Al4La3Ge2 [C2/m, monoclinic] by r2SCAN meta-GGA → volume 24 Å³/atom
zircon scandium orthovanadate by r²SCAN+D3(BJ)-ATM → volume 12 Å³/atom; vs experimental value: volume 11.79 Å³/atom (296 K, diffraction)
In4NiCa [Cmcm, orthorhombic] by r2SCAN meta-GGA → volume 22 Å³/atom; vs experimental value: volume 22.13 Å³/atom (diffraction)
KGaC2O6 [R-3, rhombohedral] by r2SCAN meta-GGA → volume 12 Å³/atom
VTaTe3 [C2/m, monoclinic] by r²SCAN+rVV10 → volume 26 Å³/atom
Fe2TiO5 (iron(III) titanate) [C2/c, monoclinic] by r²SCAN+U → volume 10 Å³/atom; vs experimental value: volume 10.43 Å³/atom (diffraction)
RhCu2Cl6 [P-1, triclinic] by r²SCAN+rVV10 → volume 21 Å³/atom
CsPa3O2N4 [P-3m1] by r²SCAN+rVV10 → volume 16 Å³/atom
ZnPt4Ba2Ge3 [P-4m2, tetragonal] by r2SCAN meta-GGA → volume 21 Å³/atom
rock salt cerium(III) nitride by r²SCAN+D4 → volume 16 Å³/atom; vs experimental value: volume 15.73 Å³/atom (diffraction)
AuAl [P63/mmc] by DFT (PBEsol) → volume 18 Å³/atom
IrNiTa2P2 [P21/m, monoclinic], superlattice with 4/4 periodicity by DFT (PBEsol) → volume 13 Å³/atom
Nb2CrO6 [C2/m, monoclinic] by r²SCAN+U → volume 12 Å³/atom
AgBaSi [P63/mmc, hexagonal] by r²SCAN+SOC → volume 28 Å³/atom
Zr2BaNaO6 [P4/mmm, tetragonal] by r²SCAN+SOC → volume 15 Å³/atom
AgK2RbF6 [P21/c, monoclinic] by r2SCAN meta-GGA → volume 18 Å³/atom
AuLaSe2 [Pnnm, orthorhombic] by DFT (PBEsol) → volume 27 Å³/atom
ordered HgSe0.8Te0.2 [R3m, rhombohedral] by DFT (PBEsol) → volume 30 Å³/atom
Mg3Sc3Au2 [P-62m] by DFT (PBEsol) → volume 21 Å³/atom
Al2YLa3O9 [P3m1, trigonal] by DFT (PBEsol) → volume 13 Å³/atom
Ga9O8 [C2/m, monoclinic] by r2SCAN meta-GGA → volume 13 Å³/atom
HfCo2SiGe [P4/mmm, tetragonal], superlattice with 2/2 periodicity by MACE-MPA-0 (machine-learned potential) → volume 14 Å³/atom
ordered AuBSe1.5S0.5 [C2, monoclinic] by r2SCAN meta-GGA → volume 18 Å³/atom
NaBiTi2O6 (BNT) [P4mm, tetragonal] by MACE-MPA-0+D3(BJ) (machine-learned potential) → volume 12 Å³/atom